Calculated properties

* Sc$_{3}$ZrN$_{4}$ [Pm$\bar{3}$m]: r²SCAN volume 11.5 Å³ per atom
* Fe$_{5}$CoNi$_{2}$ [I4/mmm]: GGA-PBEsol volume 10.9 Å³ per atom
* monoclinic potassium lead uranium selenide (K2Pb2USe6) [C2/m]: r2SCAN+rVV10 volume 32.3 Å³ per atom
* CaPtInSn [Cmc2$_{1}$], at 2 gigapascals: PET-MAD-S 1.6 (machine-learned potential) volume 22.1 Å³ per atom
* La$_{2}$Pd$_{4}$BiAs$_{3}$ [P$\bar{4}$m2]: r²SCAN volume 20.9 Å³ per atom
* Na$_{4}$Sn$_{5}$O$_{12}$ [P$\bar{1}$]: HSE volume 14.1 Å³ per atom
* NaCa$_{2}$PuS$_{4}$ [P2/m]: r²SCAN volume 23.3 Å³ per atom
* RbNaPb2Sb2 [P3m1]: r2SCAN+SOC volume 36.6 Å³ per atom
* AlBN$_{2}$ [R3m], at 1.5 gigapascals: GGA-PBEsol volume 8.2 Å³ per atom
* Hf2NbSnS8 [P2/m], -1% uniaxial strain along [001]: rVV10 volume 22.3 Å³ per atom
* Ru$_{2}$OsGa$_{3}$Al$_{3}$ [P4/nmm]: r²SCAN volume 13.9 Å³ per atom
* Ag$_{16}$MgCd$_{7}$Si$_{8}$Te$_{8}$Se$_{24}$ [Cm], NSP calculation: r2SCAN+rVV10 volume 26.5 Å³ per atom
* KYbW2O8 [C2/c]: vdW-DF2 volume 14.0 Å³ per atom
* Cs$_{2}$SnI$_{4}$Br$_{2}$ [C2/m]: r2SCAN+rVV10 volume 40.8 Å³ per atom
* CaIrAl$_{2}$ [Pnma]: r²SCAN volume 19.0 Å³ per atom
* Cu$_{2}$HgPbSeTe$_{3}$ [Cm]: GGA-PBEsol volume 28.9 Å³ per atom
* Ag4Sn2S2Te3Se [P1]: HISS volume 29.2 Å³ per atom
* Ni$_{7}$Pd [P$\bar{6}$m2]: r²SCAN volume 11.2 Å³ per atom
* Zr$_{2}$PdNi$_{3}$Al$_{2}$ [P3m1]: OFR2 volume 15.0 Å³ per atom
* Ce$_{3}$Si$_{2}$S$_{8}$Cl [C2/c]: r²SCAN volume 23.8 Å³ per atom [experimental value: volume = 23.45 Å³/atom (diffraction)]
* Tl$_{4}$As$_{3}$Bi [P$\bar{4}$3m]: PET-OMAD-S (machine-learned potential) volume 32.7 Å³ per atom
* A15 V$_{3}$Pd [Pm$\bar{3}$n]: HSE volume 13.5 Å³ per atom [experimental value: volume = 14.07 Å³/atom (diffraction)]
* orthorhombic europium manganite: revPBE+D3 volume 11.2 Å³ per atom [experimental value: volume = 11.67 Å³/atom (diffraction)]
* InAl$_{2}$P$_{2}$N [I$\bar{4}$m2]: PET-OMat-S (machine-learned potential) volume 18.2 Å³ per atom